DFT results

| compound | symmetry | case | theory | atomic volume [Å³/atom] | measured |
|---|---|---|---|---|---|
| Mg2TeSe | Cm | - | PET-OMAD-S (machine-learned potential) | 29.6 | - |
| bct Sn | I4/mmm | - | PBEsol | 26.4 | volume 29.51 Å³/atom (diffraction) |
| orthorhombic PrSbTe | #62 | - | PBE | 30.8 | - |
| antifluorite Na2Se | - | - | RPBE | 28.5 | volume 26.31 Å³/atom (diffraction) |
| rhombohedral InCd2Li2 | #166 | - | r2SCAN | 19.4 | - |
| trigonal Mo2LiS4F | #156 | - | r2SCAN+rVV10 | 16.1 | - |
| tetragonal Al2BAs3 | #119 | -1.5% isotropic strain within the (110) plane | LDA | 18.9 | - |
| inverse perovskite InLa3N | - | - | PET-OMat-S (machine-learned potential) | 27.2 | volume 26.96 Å³/atom (diffraction) |
| C15 ZrMo2 | Fd-3m | at 5 GPa | vdW-DF-C09 | 17.5 | ZrMo2 (Fd-3m) at ambient pressure: volume 18.15 Å³/atom (diffraction) |
| KNaO | Cm | - | r2SCAN | 17.1 | - |
| hexagonal MgLi7 | #187 | - | PET-OMAD-S (machine-learned potential) | 20.2 | - |
| tetragonal CoK2I2Br2 | #81 | - | r2SCAN+U | 44.3 | - |
| Mg3Ti2O5 | I4/mmm | - | r2SCAN | 9.4 | - |
| hexagonal ordered Ta0.5Nb0.5B | #187 | - | PBEsol | 14.4 | - |
| monoclinic WHfO4 | #4 | - | PET-MAD-S 1.6+D3(BJ) (machine-learned potential) | 10.8 | - |
| matlockite-type SrBrF | - | - | PBE | 22.7 | - |
| rhombohedral BeNa4As2 | #166 | - | r2SCAN | 25.0 | - |
| B3 ZnO | - | - | PET-OMat-S+D3(BJ) (machine-learned potential) | 12.1 | ZnO (P63mc): volume 11.80 Å³/atom (diffraction) |
| 2H-SiC | P63mc | - | Vashishta (force field) | 10.2 | volume 10.34 Å³/atom (diffraction) |
| tetragonal ZnCuCsP4 | #119 | spin-restricted | r2SCAN | 20.5 | - |
| orthorhombic CrLi2Cl4 | #65 | - | r2SCAN+U | 19.9 | CrLi2Cl4 (C2/c): volume 20.39 Å³/atom (diffraction) |
| monoclinic YMn2O6H | #8 | - | r2SCAN+rVV10 | 10.1 | - |
| Rb2ZrTe2Se | Cmc21 | - | r2SCAN | 41.3 | - |
| tetragonal Bi2Sr2IBr | #129 | - | rev-vdW-DF2 | 33.7 | - |
| monoclinic ZrLu2O5 | #12 | - | r2SCAN | 13.0 | - |
| hexagonal ZrU3Sb5 | #193 | - | r2SCAN+rVV10 | 26.0 | - |
| Cs2FeTiO4 | C2 | - | r2SCAN+U | 22.6 | - |
| CoCO3 | R-3c | - | r2SCAN+U+rVV10 | 9.2 | volume 9.39 Å³/atom (diffraction) |
| triclinic S2Br2Cl2O3 | #2 | - | r2SCAN+D4 | 22.7 | - |
| tetragonal PtRh | #123 | - | rev-vdW-DF2 | 14.7 | - |
| hexagonal MoSTe | #186 | - | PBE+D3(BJ) | 20.3 | - |
| La4As3 | R-3m | - | PBE | 32.4 | - |